Simulation summary

Ir3 Si2 [P-6m2, no. 187]; r²SCAN; average volume per atom: 15.0 Å^3/atom
Co4 Ge12 In1 La7 [P4/m, no. 83]; r²SCAN; average volume per atom: 21.0 Å^3/atom
CrCo2Al [Fm-3m], +2% biaxial strain in the (001) plane; PET-OMat-S (machine-learned potential); average volume per atom: 11.8 Å^3/atom
La1 Os1 Si3 [I4mm, no. 107], -1% (001) biaxial strain; rev-vdW-DF2; average volume per atom: 18.1 Å^3/atom
Ga2 Sc1 Zn1 [P4/mmm, no. 123]; r²SCAN; average volume per atom: 16.5 Å^3/atom
RuSiO6 [P-3]; r2SCAN+rVV10; average volume per atom: 15.2 Å^3/atom
Br6 Ge1 Rb1 Sb1 [P312, no. 149], ε_[0001] = -1%, uniaxial; MS-B86bl; average volume per atom: 41.8 Å^3/atom
Mg8 Na1 Sr3 [R3m, no. 160]; r²SCAN; average volume per atom: 30.6 Å^3/atom
Cu3 Rh1 Sr3 [C2/m, no. 12]; r²SCAN; average volume per atom: 25.0 Å^3/atom
Bi1 Cu1 Li2 [F-43m, no. 216]; r²SCAN; average volume per atom: 17.0 Å^3/atom
Nb2 Ru1 [P-3m1, no. 164], external pressure of 8 GPa; r²SCAN; average volume per atom: 15.8 Å^3/atom
Pt1 Sr1 Te1 [I4_1md, no. 109]; PET-OMat-S (machine-learned potential); average volume per atom: 27.5 Å^3/atom
NdAgAs2 [P4/nmm]; r²SCAN; average volume per atom: 21.7 Å^3/atom; vs measured: NdAgAs2 (Pmmn): volume 21.34 Å³/atom (diffraction)
Ba3 O1 S4 Si1 [R3m, no. 160], external pressure of 2 GPa; HSE06; average volume per atom: 26.8 Å^3/atom
Ba1 H1 In1 Sn1 [P3m1, no. 156]; mBEEF; average volume per atom: 27.2 Å^3/atom
La1 Ru2 Sn2 Y1 [Cm, no. 8]; r²SCAN; average volume per atom: 23.3 Å^3/atom